Computed values

[r2SCAN+rVV10] C₂₆H₂₆F₂O₂Ti (space group C2, monoclinic): atomic volume = 9.0 Å³/atom
[r2SCAN+rVV10] Zr₂Se (space group Pnnm, orthorhombic): atomic volume = 20.1 Å³/atom [expt.: volume = 19.91 Å³/atom (diffraction)]
[r2SCAN+rVV10] dithallium tritelluride (space group Cc, monoclinic): atomic volume = 34.9 Å³/atom [expt.: volume = 32.91 Å³/atom (diffraction)]
[r2SCAN] CsCl-type TiRu: atomic volume = 14.4 Å³/atom [expt.: volume = 14.42 Å³/atom (diffraction)]
[SCAN] CaTa₄O₁₁ (space group P6₃22, hexagonal): atomic volume = 12.8 Å³/atom [expt.: volume = 12.81 Å³/atom (diffraction)]
[r2SCAN] Cu₆SnO₈ (space group Fm-3m, cubic), pressurized to 6 GPa: atomic volume = 12.3 Å³/atom
[PBEsol] K2ZnGeCl6 (space group R3) (remark: doubtful: two programs disagree under PBEsol): atomic volume = 30.9 Å³/atom
[vdW-DF2] RbK2Nb3O9 (space group P3m1): atomic volume = 14.3 Å³/atom
[SCAN+rVV10] rock-salt YAs (space group Fm-3m): atomic volume = 24.4 Å³/atom [expt.: volume = 24.21 Å³/atom (diffraction)]
[r2SCAN] GdTcSi (space group P4/nmm, tetragonal): atomic volume = 20.2 Å³/atom
[r2SCAN] Mg₂HgAl₂Se₆ (space group C2, monoclinic): atomic volume = 26.4 Å³/atom
[r2SCAN] Au3Sn4 (space group C2/m): atomic volume = 24.0 Å³/atom